DFT results

r2SCAN run on Cu2PdZr (Pmmn) finished: Bader volume averaged over Zr sites = 13.0 Å³, Bader volume averaged over Pd sites = 18.5 Å³, Bader volume averaged over Cu sites = 14.0 Å³
r2SCAN run on Ca5Si2O11C (P2_1/c) finished: NN C–O separation = 1.27 Å, NN Si–O separation = 1.62 Å, NN Ca–O separation = 2.25 Å
HSE06 run on Zr2MgO5 (Cmcm) finished: theoretical energy gap = 6.10 eV
r2SCAN+rVV10 shifted to the HSE06 gap run on Ba4PbBr10 (Immm) finished: long-wavelength index of refraction = 1.89, high-frequency dielectric constant = 3.57, n(589 nm) = 1.94, long-wavelength birefringence = 0.001, refractive-index anisotropy at 589 nm = 0.000, Abbe value = 24
r2SCAN run on GaCu2Y2 (Cmmm) finished: distance between nearest copper atoms = 2.49 Å, NN Cu–Ga separation = 2.67 Å, NN Y–Cu separation = 2.90 Å
r2SCAN run on RuP (Pnma) finished: stiffness coefficient c44 = 126 GPa, stiffness coefficient c55 = 88.1 GPa, stiffness coefficient c66 = 72.3 GPa
HSE06+BSE run on AuIn3O6 (P-1), at 2 gigapascals finished: ground-state direct-exciton binding energy = 0.932 eV
r2SCAN with HSE06 band edges run on 4H-silicon carbide (P6_3mc), calcium-on-silicon substitution, Wyck. 2a, frac. coords. 0 0 0 finished: number of unpaired electrons in the +1 charge state = 3, number of unpaired electrons in the 0 charge state = 2, number of unpaired electrons in the -1 charge state = 1, number of unpaired electrons in the -2 charge state = 0.00
r2SCAN run on CoZn (P4/nmm) finished: partial DOS of Co 3d states at E_F per eV and Co atom = 0.92, partial DOS of Zn 3d states at E_F per eV and Zn atom = 0.010
r2SCAN run on ordered Sn0.25Ge0.75O2 (Immm), (010) surface plane, outermost layer 2 O, subsurface SnGe3O4, from the bulk band edges finished: E_vac − E_CBM = 6.24 eV
r2SCAN run on CsK4GaO4 (Pbca) finished: m_e*[100] = 0.41 mₑ, m_e* along c = 0.43 mₑ, electron mass parallel to the b-axis = 0.45 mₑ
r2SCAN run on BaNb8O14 (Pbam) finished: m_h* along b = 1.8 mₑ, effective mass of holes in the c direction = 5.2 mₑ, hole mass along the a-axis = 6.6 mₑ
r2SCAN with HSE06 band edges run on baddeleyite-type tantalum oxynitride, nitrogen interstitial, growth conditions giving the lowest defect formation energy (remark: further charges may be stable) finished: E_form at the VBM (q = +3) = 2.08 eV, E_form at the VBM (q = +2) = 2.86 eV, E_form at the VBM (q = +1) = 3.55 eV, E_form at the VBM (q = 0) = 5.79 eV, E_form at the VBM (q = -1) = 7.15 eV, E_form at the VBM (q = -2) = 10.71 eV
r2SCAN run on ScMnGa (P63/mmc) finished: principal component of the electric field gradient at the scandium site = -2.30 ×10²¹ V/m², asymmetry parameter of the electric field gradient at Sc = 0.01, magnitude of the Sc quadrupole coupling constant = 12.3 MHz, highest Sc NQR frequency = 2.63 MHz, principal component of the electric field gradient at the manganese site = 6.19 ×10²¹ V/m², asymmetry parameter of the electric field gradient at Mn = 0.15
r2SCAN+SOC run on TaHf2Mg3N6 (C2/m) (remark: doubtful: it includes the strain energy of another functional's geometry) finished: enthalpy of formation = -1.52 eV per atom
r2SCAN+rVV10 run on AmLiCs2I6 (Fm-3m) finished: average electron effective mass = 2.50 mₑ
r2SCAN run on L12 Cu3Au (Pm-3m) finished: dν/dP of the highest-wavenumber mode = 3.5 cm-1/GPa, Grüneisen constant of the highest-frequency vibration = 2.59, minimum Grüneisen coefficient of vibrational modes with wavenumbers of at least 50 cm-1 = 2.3, bulk modulus B = 161 GPa [experimental value: bulk modulus 152 GPa]
r2SCAN+rVV10 run on Fm-3m Pt(100) on I41/a SrZnF4(001) (remark: this method failed a lab check: work of separation) finished: separation work = 0.57 J m-2
r2SCAN+U run on Al9CrO18B2 (P1) finished: theoretical energy gap = 3.98 eV
r2SCAN run on KSr2PuO5 (Immm) finished: magnitude of the Pu spin magnetic moment with spin-orbit coupling = 2.61 Bohr magnetons
SevenNet-0 (machine-learned potential) run on gallium(III) telluride (P2_1/m) finished: minimum optical phonon frequency ω_min at the Γ point (imaginary modes negative) = 23.07 1/cm
HSE06 run on silver thiophosphate (Pmn2_1) finished: enthalpy of formation = -0.28 eV per atom
rev-vdW-DF2 run on B2NAs (C2), sheet, 2 layers finished: cleaving energy = 0.30 J m-2
r2SCAN run on Be2La2SiO7 (P-42_1m) finished: average electron effective mass = 9.30 mₑ